rutile TiO2 (space group P42/mnm) | PBEsol | relative permittivity ε_r (electronic contribution, averaged over directions): 7.960 | direction-averaged n(0): 2.821 [experiment: electronic permittivity 6.34 (average over crystal directions), refractive index 2.903 (rutile, at 589 nm, higher of two principal indices)]
Al3PN2 (space group Cmc21, orthorhombic) | PBEsol | relative permittivity ε_r (electronic contribution, averaged over directions): 6.873 | average lattice thermal conductivity at 300 K: 55.30 W/mK | isotopically pure lattice thermal conductivity κ_pure at 300 K, averaged over x, y and z: 55.32 W/mK | direction-averaged n(0): 2.622
rubidium silver chloride (Rb3AgCl4) (space group Pm-3m, cubic) | LDA | relative permittivity ε_r (electronic contribution, averaged over directions): 3.207 | direction-averaged n(0): 1.791 | Δn (n_e − n_o): 0.000
Na2In2Se3S (space group Cm, monoclinic) | PBEsol (remark: doubtful) | relative permittivity ε_r (electronic contribution, averaged over directions): 7.190 | direction-averaged n(0): 2.681
scandium indium nitride (ScInN2) (space group P4/mmm, tetragonal), -1% isotropic strain within the (001) plane | PBEsol (remark: doubtful) | relative permittivity ε_r (electronic contribution, averaged over directions): 10.62 | average lattice thermal conductivity at 300 K: 17.20 W/mK | in-plane (⊥ c) lattice thermal conductivity at 300 K: 19.11 W/mK | c-axis phonon thermal conductivity κ_ph at T = 300 K: 13.38 W/mK | isotopically pure lattice thermal conductivity κ_pure at 300 K, averaged over x, y and z: 17.22 W/mK | direction-averaged n(0): 3.259
cubic K3Sb | PBEsol (remark: doubtful) | relative permittivity ε_r (electronic contribution, averaged over directions): 7.100 | direction-averaged n(0): 2.665
B3Sb2As (space group Imm2, orthorhombic), -1.5% isotropic strain within the (001) plane | PBEsol (remark: doubtful) | relative permittivity ε_r (electronic contribution, averaged over directions): 10.94 | direction-averaged n(0): 3.307
rutile MgF2 | PBEsol | relative permittivity ε_r (electronic contribution, averaged over directions): 1.999 | direction-averaged n(0): 1.414 | Δn (n_e − n_o): 0.012 [experiment: electronic permittivity 1.9 (rutile), refractive index 1.38 (approximate), size of the birefringence 0.012 (single crystal, at 589.3 nm)]
Ga2AlPAs2 (space group I-4m2) | PBEsol (remark: doubtful) | relative permittivity ε_r (electronic contribution, averaged over directions): 11.38 | average lattice thermal conductivity at 300 K: 35.63 W/mK | in-plane (⊥ c) lattice thermal conductivity at 300 K: 39.75 W/mK | isotopically pure lattice thermal conductivity κ_pure at 300 K, averaged over x, y and z: 36.43 W/mK | direction-averaged n(0): 3.373
Ca4SeO3 (space group Pm-3m, cubic) | PBEsol | relative permittivity ε_r (electronic contribution, averaged over directions): 4.615 | direction-averaged n(0): 2.148 | Δn (n_e − n_o): 0.000
KSe3Br (space group R3m, rhombohedral) | PBEsol (remark: doubtful) | relative permittivity ε_r (electronic contribution, averaged over directions): 5.651 | direction-averaged n(0): 2.377
Li2CAs2 (space group I4/mmm, tetragonal) | PBEsol (remark: doubtful) | relative permittivity ε_r (electronic contribution, averaged over directions): 12.55 | direction-averaged n(0): 3.543